Simulation summary

TaZrSr2O6 (C2/m, no. 12); r²SCAN; interband part of Im ε(ω) at a photon energy of 0.5 eV: 0.33; interband part of Im ε(ω) at a photon energy of 0.75 eV: 0.09; interband part of Im ε(ω) at a photon energy of 1 eV: 0.04; interband part of Im ε(ω) at a photon energy of 1.25 eV: 0.03; interband part of Im ε(ω) at a photon energy of 1.5 eV: 0.02; interband part of Im ε(ω) at a photon energy of 2 eV: 0.33
C7H10S2 (Fdd2); r²SCAN+rVV10; electron band mass: 4.20 m₀
2H-CuAlO2 (P63/mmc), O vacancy; r²SCAN with HSE06 band edges (remark: further charges may be stable); number of unpaired electrons in the +2 charge state: 0.00; number of unpaired electrons in the +1 charge state: 1; number of unpaired electrons in the 0 charge state: 0.00
amorphous Al60Y26Si14 oxynitride with 32% N; r²SCAN+rVV10 (remark: a learned potential made the glass; this method failed its lab check; its conductivities tend to be low); κ_AF at 300 K: 1.03 W/m·K; thermal diffusivity κ/(ρc) at 300 K: 0.452 mm²/s
AuAc4S7 (C2/m, no. 12); r²SCAN+rVV10; ε_1 at 633 nm: 6.4; imaginary relative permittivity (2nk) at 633 nm: 0.46
InZr6Hf (Amm2, no. 38); r²SCAN; cell volume per atom: 22.9 Å3/atom
SnCuYSe3 (P21/m, no. 11); r²SCAN; electron effective mass m_n* (density of states): 1.1 m₀; effective density of states in the conduction band at 300 K: 2.8e+19 cm⁻³; splitting between the lowest and second-lowest conduction bands: 0.40 eV; hole mass: 1.3 m₀; effective hole mass for density of states calculations: 2.3 m₀; 300 K effective density of valence-band states N_V: 8.8e+19 cm⁻³
Cs3ClBr2 (P-3m1, no. 164); HSE06+BSE; electron–hole binding energy of the lowest direct excitonic state: 1.075 eV; excitation energy of the lowest-lying bright excitonic state: 4.460 eV; refractive index at λ = 589 nm from the Bethe–Salpeter equation: 1.736
TiCo2Sr3O9 (C2, no. 5); HSE; calculated E_g: 0.00 eV
AgI2Br4 (P1, no. 1); r²SCAN+rVV10; Fermi-level DOS projected onto Ag 4d orbitals (per eV per Ag atom): 0.29; Fermi-level DOS projected onto I 5p orbitals (per eV per I atom): 0.37; Fermi-level DOS projected onto Br 4p orbitals (per eV per Br atom): 0.21
C4H4N2S2 (P21/c, no. 14); r²SCAN+rVV10; ΔE_hull: 154 meV atom⁻¹; cohesive energy of the solid: 4.70 eV atom⁻¹; density ρ: 1.66 g cm⁻³
KVO2(SeO4)·3H2O (P21, no. 4); r²SCAN; cell volume per atom: 11.0 Å3/atom
BiSbS3 (Pnma, no. 62); r²SCAN + SOC (remark: The undoped crystal's own electrons and holes change the coefficient by 10 μV/K or more up to 10¹⁸ per cm³ at 900 K, and the second set's often at heavier doping and lower temperature too. Those values hang on the gap, and on giving electrons and holes the same relaxation time. r2SCAN usually makes a gap too narrow. HSE06 gives these bands a gap of 1.39 eV); a-axis electrical conductivity per relaxation time σ/τ of the undoped material at 600 K: 0.00034 ×10¹⁸ per Ω m s; a-axis electrical conductivity per relaxation time σ/τ of the undoped material at 900 K: 0.017 ×10¹⁸ per Ω m s; b-axis electrical conductivity per relaxation time σ/τ of the undoped material at 600 K: 0.00054 ×10¹⁸ per Ω m s; b-axis electrical conductivity per relaxation time σ/τ of the undoped material at 900 K: 0.028 ×10¹⁸ per Ω m s; intrinsic σ/τ along c at 600 K: 0.00015 ×10¹⁸ per Ω m s; intrinsic σ/τ along c at 900 K: 0.0070 ×10¹⁸ per Ω m s
MoSnKF6 (P3, no. 143); r²SCAN+U; average Bader volume of K: 18.4 Å^3; average Bader volume of Sn: 20.8 Å^3; average Bader volume of Mo: 13.8 Å^3; average Bader volume of F: 14.5 Å^3
Sr2KAsO (P4/mmm, no. 123); WC; ΔH_f: -1.64 eV atom⁻¹
CdI2-type silicon disulfide; r²SCAN + SOC; intrinsic carrier concentration at 900 K: 1.1e+16 cm⁻³
La6BiP2Te3 (C2/m); r²SCAN+rVV10; D(E_F): 0.38 per eV per atom
PdNd2Ge3 (Pmm2, no. 25); r²SCAN; ΔH_f: -0.90 eV atom⁻¹
NbSr2O3N (Cmcm, no. 63); r²SCAN + SOC (remark: The undoped crystal's own electrons and holes change the coefficient by 10 μV/K or more up to 10¹⁸ per cm³ at 900 K, and the second set's often at heavier doping and lower temperature too. Those values hang on the gap, and on giving electrons and holes the same relaxation time. r2SCAN usually makes a gap too narrow. HSE06 gives these bands a gap of 1.52 eV); S (undoped, 600 K): -229 uV/K; S (undoped, 900 K): -173 uV/K
B1 sodium chloride; rVV10 (remark: without LO-TO splitting); top zone-centre optical mode: 176 cm-1; vs expt.: NaCl (Fm-3m): highest zone-centre phonon = 164 cm⁻¹ (film, far-infrared transmission)
ZnCeBa2Se5 (Cmc21, no. 36); r²SCAN+rVV10; electron band mass: 26.00 m₀
α-MoB(001)/cubic ZrIr3(100) stack; r²SCAN+rVV10; ideal work of separation (W_sep): 5.54 J/m2; shortest distance across the interface: 2.01 Å; contact potential difference (CPD): -0.47 eV
rock-salt lead telluride; r²SCAN+rVV10; electron effective mass m_n* (density of states): 0.48 m₀; effective density of states in the conduction band at 300 K: 8.4e+18 cm⁻³; splitting between the lowest and second-lowest conduction bands: 0.35 eV; hole mass: 0.14 m₀; effective hole mass for density of states calculations: 0.45 m₀; 300 K effective density of valence-band states N_V: 7.6e+18 cm⁻³; vs expt.: hole mass = 0.2 m_e (rock salt)
dicobalt nitride (Pnnm, no. 58), +5.4% shear strain between [010] and [100]; HLE17; calculated E_g: 0.00 eV